Formula	Symmetry	observed	Theory	Result
scheelite-type CaMoO4	I41/a	linear thermal expansion coefficient 15.9 10⁻⁶/K (scheelite, polycrystal, 298 to 1123 K, dilatometry), Grüneisen parameter 0.884 (293 K, Hill average from single-crystal elastic constants), heat capacity 117.2 J/(mol K) (298 K), standard entropy 122.6 J/(mol K) (298.15 K, evaluated compilation)	PET-OMAD-S (machine-learned potential)	frequency of the lowest Γ-point optical mode (negative values denote imaginary frequencies) 104.3 cm-1; orientation-averaged linear thermal expansion coefficient α_L(300 K) 14.44 ppm/K; thermodynamic Grüneisen parameter γ_th at 300 K 1.413; C_p(300 K) 116.28 J/(mol K); entropy (298.15 K) 124.92 J/(mol K)
orthorhombic NbV3W2	Cmmm, No. 65	-	r²SCAN	convex hull distance ΔE_hull 62 meV/atom; atomization energy per atom 6.09 eV atom⁻¹; DOS(E_F) 1.20 per eV per atom; unenhanced Sommerfeld coefficient γ 17.04 mJ/(mol K²); ρ_calc 11.47 g/cm³; ΔH_f (incl. SOC) -0.020 eV atom⁻¹
orthorhombic LaY	Pmmn, No. 59	-	r²SCAN	convex hull distance ΔE_hull 33 meV/atom; atomization energy per atom 3.99 eV atom⁻¹; DOS(E_F) 1.30 per eV per atom; unenhanced Sommerfeld coefficient γ 6.16 mJ/(mol K²); ρ_calc 5.29 g/cm³
monoclinic CaAu11Al	C2/m, No. 12	-	r²SCAN	convex hull distance ΔE_hull 15 meV/atom; atomization energy per atom 3.61 eV atom⁻¹; DOS(E_F) 0.27 per eV per atom; unenhanced Sommerfeld coefficient γ 8.3 mJ/(mol K²); ρ_calc 15.22 g/cm³; ΔH_f (incl. SOC) -0.280 eV atom⁻¹
Sr2LaZn9	R-3m	-	r²SCAN	convex hull distance ΔE_hull 62 meV/atom; atomization energy per atom 1.97 eV atom⁻¹; DOS(E_F) 0.47 per eV per atom; unenhanced Sommerfeld coefficient γ 13.2 mJ/(mol K²); ρ_calc 6.26 g/cm³
orthorhombic TaWSiP	Imm2, No. 44	-	a learned potential, harmonic, on a structure that the potential relaxed and DFT didn't	edge ratio ν_high/ν_low of the lowest-lying vibrational band gap predicted by an ML potential (1 for a gapless spectrum) 1.62; ZPE (MLIP) 48.6 meV/atom; harmonic lattice entropy at 298 K from ML force field phonons 98.0 J/(mol K)
BaZn2(BO3)2	P-1	-	r²SCAN	S_vib at 50 K 29 J/(mol K); S_vib at 100 K 79 J/(mol K); S_vib at 200 K 165 J/(mol K); S_vib at 298 K 232 J/(mol K); S_vib at 600 K 382 J/(mol K); S_vib at 1000 K 509 J/(mol K)
cubic TiRhAs	F-43m, No. 216	-	r²SCAN	S_vib at 50 K 4.8 J/(mol K); S_vib at 100 K 21.9 J/(mol K); S_vib at 200 K 57.9 J/(mol K); S_vib at 298 K 84.3 J/(mol K); S_vib at 600 K 134.1 J/(mol K); S_vib at 1000 K 171.9 J/(mol K)